Task: estimate the a learned potential, on a structure that the potential relaxed and DFT didn't result for CsTi3Te3 (P63/m).
Answer: MLIP-relaxed volume (no DFT relaxation) 30.02 Å³ per atom, MLIP formation energy (MLIP-relaxed structure, no DFT relaxation) -0.794 eV atom⁻¹ and energy relative to competing phases from a machine-learning potential, on a geometry optimized with the potential but not with DFT 72 meV/atom

Task: estimate the a learned potential, on a structure that the potential relaxed and DFT didn't result for In3S4 (Cmmm).
Answer: MLIP-relaxed volume (no DFT relaxation) 21.98 Å³ per atom, MLIP formation energy (MLIP-relaxed structure, no DFT relaxation) -0.666 eV atom⁻¹ and energy relative to competing phases from a machine-learning potential, on a geometry optimized with the potential but not with DFT 67 meV/atom
In experiments on In3S4 (Fd-3m), the volume is 22.02 Å³/atom (diffraction).